Calculated properties

ordered In₀.₇₅Al₀.₂₅Sb₀.₇₅As₀.₂₅ [Pmm2, no. 25] by PET-OMat-S (machine-learned potential) -> minimum optical phonon frequency ω_min at the Γ point (imaginary modes negative) 35.43 1/cm
ordered MgSe₀.₅S₀.₅ [P4̄m2, no. 115] by r²SCAN -> phononic thermal conductivity κph parallel to the crystallographic a axis at 300 K from the BTE at the r2SCAN level 22.08 W/m-K, r2SCAN lattice thermal conductivity κL in the b direction at 300 K from the phonon Boltzmann equation 22.08 W/m-K, κL,c(300 K) from DFT (r2SCAN) + phonon BTE 17.15 W/m-K, Λ50 at 300 K (phonon BTE, r2SCAN) 100.9 nm, average lattice thermal conductivity κL at 300 K without isotope scattering (Boltzmann transport equation, r2SCAN) 21.88 W/m-K, 4ph scattering rate Γ_4ph normalised by the total rate for heat-carrying modes at 300 K (BTE with r2SCAN force constants) 10.3 %
AuAgI₂ [C2/c, no. 15] by HSEsol -> static dielectric constant 7.6
ordered BeTe₀.₇₅Se₀.₂₅ [I4̄2m, no. 121] by r2SCAN+rVV10 -> mass density 4.92 g/cm3, energy above the lowest-energy combination of other phases 22 meV/atom, cohesive energy per atom 3.78 eV/atom
GeNbTe6 [C2/m] by r2SCAN+rVV10 -> Ge-site Vzz -11.3 ×10²¹ V/m², asymmetry parameter of the electric field gradient at Ge 0.14, magnitude of CQ(Ge) 53.5 MHz, highest nuclear quadrupole resonance frequency of germanium 8.90 MHz, Nb-site Vzz -6.69 ×10²¹ V/m², asymmetry parameter of the electric field gradient at Nb 0.53
TaTeBr9 [P21/m] by r2SCAN+rVV10 -> energy above the hull (EAH) 5 meV/atom, cohesive energy per atom 2.95 eV/atom, mass density 4.74 g/cm3, formation energy with SOC -0.745 eV/atom
BeOs₄Ti₅ [P4/mmm, no. 123] by r²SCAN -> absorptive part of the interband relative permittivity at 3 eV 32, absorptive part of the interband relative permittivity at 5 eV 14
C₆H₁₅N₃O₇ [P2₁, no. 4] by PET-OMat-S+D3(BJ) (machine-learned potential) -> V/N 8.6 A^3/atom [experimental value: volume = 8.83 Å³/atom (293 K, diffraction)]
ordered Cs₀.₅Rb₀.₅O₂ [C2/m, no. 12] by r²SCAN -> energy above the hull (EAH) 2 meV/atom, cohesive energy per atom 3.08 eV/atom, mass density 3.64 g/cm3
TiBaLi₂O₄ [I4̄2m, no. 121] by GGA-PBEsol -> minimum optical phonon frequency ω_min at the Γ point (imaginary modes negative) 143.8 1/cm, direction-averaged optical dielectric constant 3.789, directionally averaged long-wavelength refractive index 1.946, birefringence (ne − no) 0.036
InNaRb₂Cl₆ [Fm3̄m, no. 225] by r2SCAN+rVV10 -> average Rb Bader charge 0.89 e, average Na Bader charge 0.88 e, average In Bader charge 1.77 e, average Cl Bader charge -0.74 e
YPtAs [P63/mmc] by r²SCAN -> root-mean-square displacement of Y along one axis at 298 K 0.088 Å, root-mean-square displacement of Pt along one axis at 298 K 0.092 Å, root-mean-square displacement of As along one axis at 298 K 0.082 Å
GaCu₁₁ [Cmmm, no. 65] by r²SCAN -> Cu 3d PDOS at EF (states/eV/Cu atom) 0.11, Ga 4s PDOS at EF (states/eV/Ga atom) 0.12, Ga 4p PDOS at EF (states/eV/Ga atom) 0.47
MgZnSnSe4 [I-4] by HSE -> calculated smallest direct gap 2.19 eV, calculated band gap including spin-orbit coupling 2.06 eV, calculated minimum direct band gap with spin-orbit coupling 2.06 eV
HgMg₂Se₃ [Cc, no. 9] by r²SCAN -> mass density 4.93 g/cm3, energy above the lowest-energy combination of other phases 14 meV/atom, cohesive energy per atom 2.97 eV/atom
defect wurtzite C₂HN₃ by r²SCAN -> mh* (∥ b) 0.91 m_0, effective mass of holes in the a direction 1.7 m_0, hole eff. mass (c direction) 2.1 m_0